Compound  Space group  Case  Theory  Remark  ω_max(Γ) [1/cm]  observed
xenotime holmium orthophosphate  -  -  r2SCAN  without LO-TO splitting  1062  highest zone-centre phonon 1057 cm⁻¹ (Raman)
ordered K₂Se₀.₅Te₀.₅  R-3m  -  PBEsol  without LO-TO splitting  126  -
Ca₂CuNiIn₄  Amm2  -  PBEsol  without LO-TO splitting  193  -
Ag₂Ga₂GeO₆  C2/m  external pressure of 9 GPa  PBEsol  without LO-TO splitting  662  -
InGa5P3Sb3  P3m1  -  PBEsol  without LO-TO splitting  347  -
Sr₂NiAuP₂  P-6m2  -  r2SCAN  without LO-TO splitting  306  -
AlPt₂Zn₂Ga₂  R-3m  -  PBEsol  without LO-TO splitting  276  -
TlIrS2  P63/mmc  -  HISS  without LO-TO splitting  348  -
Mn₂Co₃Al  Cmmm  under biaxial strain of +2.25% in the (100) plane  MACE-MPA-0 (machine-learned potential)  without LO-TO splitting  358  -
MgLa2VO6  R-3  -  HSE06  without LO-TO splitting  744  -
ZnBiAsSe  R3m  -  HSE06  without LO-TO splitting  231  -
lithium metahafnate (Li₂HfO₃)  Cmmm  -  WC  without LO-TO splitting  643  -
MgHf₄InC₂  P-6m2  -  SevenNet-0 (machine-learned potential)  without LO-TO splitting  495  -
Mn3PtO8  R-3m  -  r²SCAN+U+rVV10  without LO-TO splitting  639  -
Pt3ZnO6  Cmmm  -  PBEsol  without LO-TO splitting  732  -
K2ScTlI6  R3  -  PBEsol  without LO-TO splitting  191  -